Computed values

According to r²SCAN+U+rVV10, the scandium molybdenum oxide Sc$_{3}$MoO$_{6}$ [R-3, rhombohedral] has a shear modulus μ of 74 GPa and an E of 197 GPa.

At the r²SCAN+U level, the copper vanadium oxide Cu$_{7}$V$_{6}$O$_{19}$ [P-1, triclinic] shows an E$_{form}$ of -1.75 eV per atom.

At the HSE06 level, RbKPtC2 [P3m1] shows a calculated minimum direct band gap of 1.73 eV, a calculated band gap in the presence of spin-orbit coupling of 1.40 eV and a calculated smallest direct gap including spin–orbit coupling (SOC) of 1.42 eV.

At the r2SCAN level, Ta2VB2 [P4/mbm] shows an imaginary part of the interband dielectric function at 3 eV of 16 and an imaginary part of the interband dielectric function at 5 eV of 12.

At the r²SCAN+rVV10 level, the potassium chromium sulfide K$_{3}$CrS$_{3}$ [C2/m, monoclinic] shows an average on-site plus induced spin moment μ$_{s}$ per Cr of 3 μB.

According to sX-LDA, the sodium molybdenum chloride NaMoCl$_{6}$ [R-3, rhombohedral] (+3% uniaxial strain along [0001]) has a largest on-site spin moment of 1.015 μB.

According to r2SCAN, the calcium copper phosphide CaCu$_{3}$P$_{2}$ [C2/m, monoclinic] has an E$_{form}$ of -0.57 eV per atom.

According to r²SCAN+U, the magnesium cobalt tin fluoride MgCoSnF$_{6}$ [P312, trigonal] has an average Bader charge of Mg of 1.79 e, an average Bader charge of Co of 1.54 e, an average Bader charge of Sn of 1.71 e and an average Bader charge of F of -0.84 e.

According to TM, the lanthanum gold silicide LaAu$_{2}$Si$_{2}$ [I4/mmm, tetragonal] has a cell volume per atom of 19.0 Å3/atom. Measurements on it find a volume of 19.15 Å³/atom (diffraction).

According to r²SCAN+rVV10, the (11-1) facet of O6 Sb2 U1 [C2/m, monoclinic] (terminated by 2 O, with O beneath) has an azimuthally averaged tensile surface stress of 0.7 N/m.

At the r²SCAN+rVV10 level, ordered Cs$_{0.5}$Na$_{0.5}$BaI$_{3}$ [R3, rhombohedral] shows a cell volume per atom of 50.7 Å3/atom.

According to HSE06, As on the S site in zirconium trisulfide (ZrS$_{3}$) [Cmcm, orthorhombic] (site 8g at 0.2 0.91 0.25) has a (+3/+2) charge transition level above the VBM of 0.26 eV, a (+3/+2) charge transition level below the CBM of 1.57 eV, a (+2/+1) charge transition level above the VBM of 0.35 eV, a (+2/+1) charge transition level below the CBM of 1.48 eV, a (+1/0) charge transition level above the VBM of 0.82 eV and a (+1/0) charge transition level below the CBM of 1.00 eV.

At the HSE06 level, ordered In$_{0.25}$Ga$_{0.75}$P$_{0.5}$As$_{0.5}$ [P3m1, trigonal] (at 1 GPa) shows a lowest optical phonon frequency at Γ (imaginary shown as negative) of 49.07 cm⁻¹.

According to r²SCAN+rVV10, Cl1 O3 Re1 [P2$_{1}$/c, monoclinic] has a phonon cutoff frequency of 1045 cm⁻¹, a mean phonon frequency of 360 cm⁻¹, a Debye temperature from the mean phonon frequency of 691 K, a width of the widest forbidden frequency range between phonon bands of 512 cm⁻¹, an energy of zero-point lattice vibrations of 67.0 meV/atom and a gravimetric heat capacity at constant volume (298 K) of 0.351 J g⁻¹ K⁻¹.

At the r2SCAN level, a neutral Ni monovacancy in hafnium nickel antimonide Hf$_{6}$NiSb$_{2}$ [P-62m, hexagonal] (Ni-rich) shows a formation energy without structural relaxation of 2.46 eV and a change in net magnetic moment of 0.0 μB.

At the r2SCAN level, intermetallic V$_{5}$Ga$_{3}$ [I4/mcm, tetragonal] shows a largest magnetic moment from the spin density integrated over an atomic sphere of 1.31 μB, a mean spin-splitting energy over the uppermost 1 eV of the occupied bands of 0.019 eV, a mean spin splitting ⟨ΔE$_{s}$⟩ of the empty bands (lowest 1 eV) of 0.013 eV, a maximum current spin polarization of 0.0 % and a stabilization energy of the best altermagnetic state over the best competing magnetic state of 2.5 meV per magnetic atom.